Calculated properties

Be(OH)2 (P212121) | r2SCAN | average volume per atom: 7 Å3/atom [expt.: volume 7.36 Å³/atom (50 K, diffraction)]
Bi₂CaO₄ (C2/c), Sn_Bi, Wyckoff site 8f, x = 0.08, y = 0.26, z = 0.99 | DD-RSH-CAM | donor level (+1/0) above Ev: 2.45 eV | donor level (+1/0) below Ec: 2.12 eV | acceptor level (0/-1) above Ev: 2.67 eV | acceptor level (0/-1) below Ec: 1.91 eV
AsCaFRh (P4/nmm) | PET-MAD-S 1.6 (machine-learned potential) | G_VRH: 41.74 GPa | VRH-averaged elastic modulus E: 106.4 GPa | elastic tensor component C11: 143.4 GPa | elastic tensor component C12: 57.23 GPa | elastic tensor component C13: 51.41 GPa | elastic tensor component C33: 108.7 GPa
BaGaAlSe4 (P4/nbm), +1.5% biaxial strain in the (001) plane | HSE06 | (001) out-of-plane strain: -0.513 %
Ag₂Ba₃Sn₃ (Cmcm) | r2SCAN | principal EFG component Vzz at the Ag site: 15.1 ×10²¹ V/m² | silver electric field gradient (EFG) asymmetry parameter: 0.26
O₅SiZn₂ (Imm2) | r2SCAN | modulus of rigidity (G): 31.9 GPa | Young's modulus (Y): 86.5 GPa | Poisson ratio: 0.36 | volumetric mass density: 3.65 g/cm^3 | bulk modulus under hydrostatic loading: 100 GPa | universal anisotropic index: 0.67
Sr6YMn(BO3)6 (P-1) | r²SCAN+U | C44: 55.4 GPa | C55: 45.1 GPa | C66: 54.1 GPa | C14: 6.2 GPa | C15: 3.8 GPa | C16: 11.7 GPa
Sc₃SeTe₂ (P3̄m1) | MACE-MPA-0 (machine-learned potential) | lowest optical-branch frequency at the BZ center (negative for an imaginary mode): 80.75 cm⁻¹
MgN₂Si (Pmc2₁) | r2SCAN | calculated band-gap energy: 3.9 eV [expt.: MgN2Si (Pna21): band gap 5.6 eV (X-ray emission and absorption)]
K4NaCe3Se8 (R-3m) | HSE06 | largest sphere-integrated Ce moment magnitude: 0.99 μ_B
Ga₅Zr₃ (Cmcm) | r2SCAN | CIE L*: 75 | CIELAB a*: 1 | CIE b*: -2 | metric chroma C*ab: 2
Li₂N₄Ta₃ (P6₃/mmc) | r2SCAN | net spin moment: 0.0 Bohr magnetons per atom
Al₅As₂PSb₂ (Imm2) | PET-OMat-S (machine-learned potential) | lowest optical-branch frequency at the BZ center (negative for an imaginary mode): 60.57 cm⁻¹
IrSi4P4 (P1) | r2SCAN | N(EF): 0.38 per eV per atom
olivine-type LiO₄ScSi(010) surface, top layer half a plane of Li, then O, from the bulk band edges | r2SCAN | surface IP: 7.2 eV
Ni₂PtSn (P4/mmm) | r2SCAN | N(EF): 0.36 per eV per atom